Simulation summary

Calculations on K2CoAgH6 in P-3m1 with r²SCAN yield an energy above hull of 13 meV/atom, a cohesive energy of 2.54 eV/atom and a density of 3.01 g/cm³. With r2SCAN+rVV10, we obtain for C$_{11}$H$_{9}$F$_{2}$N$_{3}$O in No. 2 a formation energy of -0.2 eV per atom. With r²SCAN, we obtain for the sodium uranium zirconium nitride Na$_{2}$UZrN$_{4}$ in No. 10 a volume of 14 Å³ per atom. Calculations on the magnesium tungsten sulfide MgWS$_{4}$ in No. 13 with HSE yield a calculated band gap of 0.4 eV. With r2SCAN+rVV10, we obtain for Ag$_{3}$NbSe$_{2}$S$_{2}$ in No. 35 a highest phonon frequency of 396 cm-1, a highest longitudinal phonon frequency at gamma of 396 cm-1, a mean phonon frequency of 165 cm-1, a Debye temperature of the mean phonon frequency of 316 K, a widest phonon gap of 88 cm-1 and a zero point energy of 30.6 meV/atom. Calculations on the iron tin antimonide Fe$_{4}$SnSb$_{12}$ in No. 204 with r²SCAN yield a field gradient Vzz (Fe) of 5.78 ×10²¹ V/m², a field gradient's asymmetry (Fe) of 0.00, a field gradient Vzz (Sn) of 0.00 ×10²¹ V/m², a field gradient Vzz (Sb) of -19.7 ×10²¹ V/m², a field gradient's asymmetry (Sb) of 0.67 and a quadrupole coupling size (Sb) of 259 MHz. Calculations on the copper manganese hafnium sulfide CuMnHfS$_{4}$ in No. 74 with r²SCAN yield a net magnetic moment of 0.0 μB per atom. Calculations on B1 K1 P2 Rb2 in No. 139 with GGA-PBEsol (remark: without LO-TO splitting) yield a highest zone-center phonon frequency of 1120 cm⁻¹. Calculations on olivine-type Mg$_{2}$SnSe$_{4}$ with r2SCAN+rVV10 yield an elastic constant (C11) of 75.9 GPa, an elastic constant (C12) of 32.4 GPa, an elastic constant (C13) of 27.0 GPa, an elastic constant (C22) of 74.9 GPa, an elastic constant (C23) of 25.9 GPa and an elastic constant (C33) of 116 GPa. Calculations on C$_{4}$O$_{2}$Se$_{4}$ in No. 14 with rVV10 yield a hole mass (harmonic mean over directions) of 2.469 m_e. With r2SCAN+rVV10 and r2SCAN, we obtain for the barium sulfide Ba$_{2}$S$_{3}$ in No. 109 an electron Frohlich coupling of 3.07, an electron polaron binding of 80 meV, a hole Frohlich coupling of 3.77, a hole polaron binding of 100 meV and a mean longitudinal polar phonon of 24 meV. Calculations on Dy1 Fe4 Si2 in No. 58 with r²SCAN yield a plasma frequency of 3.09 eV, a rms Fermi velocity of 3.58 ×10⁵ m/s, a resistivity times mean free path of 20.4 ×10⁻¹⁶ Ω m², a lowest plasma frequency of 2.70 eV, a highest plasma frequency of 3.38 eV and a resistivity times mean free path along best axis of 18.5 ×10⁻¹⁶ Ω m². With MS-PBEl, we obtain for ZrSi in P21/m a density of states within about 0.4 eV of the Fermi level of 0.329 states/eV per atom. With r²SCAN, we obtain for Ba2InIrO6 in Fm-3m a net magnetic moment of 0.2 μB per atom. Calculations on the calcium vanadium oxide Ca$_{2}$VO$_{4}$ in No. 55 with r2SCAN+U (remark: the magnetic order is undecided) yield a net magnetic moment of 0.1 μB per atom. With r²SCAN, we obtain for SnGe$_{4}$O$_{9}$ in No. 5 an electron Frohlich coupling of 4.89, an electron polaron binding of 239 meV, a hole Frohlich coupling of 7.43 and a mean longitudinal polar phonon of 45 meV. Calculations on the Ta-Al compound TaAl in No. 63 with r²SCAN yield a density of states within about 0.2 eV of the Fermi level of 0.451 states/eV per atom and a mean Fermi velocity of 5.321 10⁵ m/s. With r2SCAN+rVV10, we obtain for CsLuUS5 in Cmcm a field gradient Vzz (Cs) of 5.62 ×10²¹ V/m², a field gradient's asymmetry (Cs) of 0.55, a quadrupole coupling size (Cs) of 0.466 MHz, a highest NQR line (Cs) of 0.097 MHz, a field gradient Vzz (Lu) of 9.03 ×10²¹ V/m² and a field gradient's asymmetry (Lu) of 0.66. With r²SCAN, we obtain for the zirconium tantalum carbide Zr$_{3}$TaC$_{4}$ in No. 166 a volume of 13 Å³ per atom. Calculations on Ac$_{4}$TiO$_{4}$Se$_{4}$ in No. 12 with r²SCAN yield a field gradient Vzz (Ti) of -15.9 ×10²¹ V/m², a field gradient's asymmetry (Ti) of 0.04, a quadrupole coupling size (Ti) of 94.7 MHz and a highest NQR line (Ti) of 20.3 MHz. Calculations on a C-on-Ga substitution (C$_\text{Ga}$) in half-Heusler TaPtGa with r2SCAN with HSE06 band edges (remark: further charges may be stable) yield a transition level above valence band (+1/-2) of 1.04 eV, a transition level below conduction band (+1/-2) of 0.59 eV, a transition level above valence band (-2/-3) of 1.09 eV and a transition level below conduction band (-2/-3) of 0.54 eV. With PBEsol with spin–orbit coupling, we obtain for ordered W$_{0.75}$Mo$_{0.25}$ in No. 225 a highest phonon energy of 31 meV. Calculations on ordered CsHg$_{1.5}$Cd$_{0.5}$F$_{6}$ in No. 166 with r²SCAN yield a mean Bader basin volume (Cs) of 41.2 Å³, a mean Bader basin volume (Hg) of 16.8 Å³, a mean Bader basin volume (Cd) of 14.2 Å³ and a mean Bader basin volume (F) of 16.9 Å³. Calculations on the Ru-Mo-Ni compound Ru$_{3}$Mo$_{3}$Ni$_{2}$ in No. 99 with r²SCAN yield a volume of 14 Å³ per atom. Calculations on Cs2RbMg3H9 in R-3m (-3% uniaxial strain along [11-20], other dimensions held) with r²SCAN yield a lowest optical phonon at the zone centre (negative if imaginary) of 58.69 cm⁻¹. With r²SCAN, we obtain for ErPdAl in Pnma a mean Bader basin volume (Er) of 16.2 Å³, a mean Bader basin volume (Pd) of 29.3 Å³ and a mean Bader basin volume (Al) of 12.2 Å³. Calculations on lithium metagermanate in No. 12 with r²SCAN yield a volume of 8 Å³ per atom. When Li2GeO3 (Cmc21) is measured, the volume is 10.66 Å³/atom (diffraction). Calculations on Zr$_{6}$C$_{2}$NSe$_{3}$ in No. 12 with r²SCAN yield a calculated band gap of 0.0 eV. With r²SCAN, we obtain for the Tm-Ru compound TmRu in No. 221 a formation energy of -0.5 eV per atom. With r²SCAN, we obtain for the barium cobalt iridium germanide BaCoIrGe$_{2}$ in No. 119 a plasma frequency of 2.60 eV, a rms Fermi velocity of 4.61 ×10⁵ m/s, a resistivity times mean free path of 34.6 ×10⁻¹⁶ Ω m², a lowest plasma frequency of 2.38 eV, a highest plasma frequency of 3.00 eV and a resistivity times mean free path along best axis of 29.1 ×10⁻¹⁶ Ω m². With HSE06 with spin–orbit coupling, we obtain for free carriers (electrons) in CaPdP$_{2}$O$_{7}$ in No. 74 a Seebeck coefficient at 300 K (doping 1e+18 per cm³) of -688 μV/K, a Seebeck coefficient at 300 K (doping 1e+19 per cm³) of -489 μV/K, a Seebeck coefficient at 300 K (doping 1e+20 per cm³) of -291 μV/K and a Seebeck coefficient at 300 K (doping 1e+21 per cm³) of -102 μV/K. Calculations on Heusler LiNi2Ge in Fm-3m with r²SCAN yield a plasma frequency of 6.52 eV, a rms Fermi velocity of 5.53 ×10⁵ m/s and a resistivity times mean free path of 6.74 ×10⁻¹⁶ Ω m².